Computed values

| Formula | Space group | System | Theory | Result | observed |
|---|---|---|---|---|---|
| orthorhombic AgTaSe3 | No. 63 | - | DFT (r2SCAN) | distance to the convex hull 40 meV/atom; atomization energy per atom 4.29 eV/atom; density of states at the Fermi energy 0.03 per eV per atom; unrenormalised electronic heat capacity coefficient 0.35 mJ/(mol K²); D_calc 8.16 g/cm³; DFT+SOC formation energy -0.604 eV/atom | - |
| tetragonal HfZrNbSb | No. 139 | - | PBEsol+DMFT | linear specific heat coefficient γ 6.184 mJ/(mol K²) | - |
| tetragonal La4SnBi2 | No. 122 | - | r²SCAN+rVV10 | distance to the convex hull 7 meV/atom; atomization energy per atom 4.71 eV/atom; density of states at the Fermi energy 0.78 per eV per atom; unrenormalised electronic heat capacity coefficient 12.95 mJ/(mol K²); D_calc 7.63 g/cm³; DFT+SOC formation energy -1.061 eV/atom | - |
| cubic ordered GaSb0.25As0.75 | No. 215 | - | r²SCAN+rVV10 | vibrational entropy at 50 K 8.0 J/(mol K); vibrational entropy at 100 K 23.4 J/(mol K); vibrational entropy at 200 K 49.4 J/(mol K); vibrational entropy at 298 K 67.4 J/(mol K); vibrational entropy at 600 K 101.0 J/(mol K); vibrational entropy at 1000 K 126.2 J/(mol K) | - |
| orthorhombic ordered Mg1.5Zn0.5In | No. 72 | - | DFT (r2SCAN) | distance to the convex hull 91 meV/atom; atomization energy per atom 1.95 eV/atom; density of states at the Fermi energy 0.33 per eV per atom; unrenormalised electronic heat capacity coefficient 2.31 mJ/(mol K²); D_calc 4.58 g/cm³ | - |
| Mn3P | I-4 | -0.8% uniaxial strain along [001] | PBEsol+DMFT | linear specific heat coefficient γ 26.840 mJ/(mol K²) | unstrained Mn3P (I-4): Sommerfeld coefficient = 104 mJ/(mol K²) |
| rhombohedral Rb2K2BeAs2 | No. 166 | - | r²SCAN+rVV10 | vibrational entropy at 50 K 63.7 J/(mol K); vibrational entropy at 100 K 142.8 J/(mol K); vibrational entropy at 200 K 243.6 J/(mol K); vibrational entropy at 298 K 307.3 J/(mol K); vibrational entropy at 600 K 424.9 J/(mol K); vibrational entropy at 1000 K 513.1 J/(mol K) | - |
| orthorhombic CaCu2ZnGa | No. 44 | - | DFT (r2SCAN) | distance to the convex hull 85 meV/atom; atomization energy per atom 3.05 eV/atom; density of states at the Fermi energy 0.42 per eV per atom; unrenormalised electronic heat capacity coefficient 4.95 mJ/(mol K²); D_calc 5.74 g/cm³ | - |